DFT results

At the HSE06+D3 level, Mn3Sn (P63/mmc) (remark: D3 may have made this false) shows a spin magnetic moment of Mn of 4.30 Bohr magnetons. In the lab, Mn3Sn (P63/mmc) shows an ordered moment of 2.54 μB (single crystal, for Mn, single-crystal neutron diffraction at 300 K).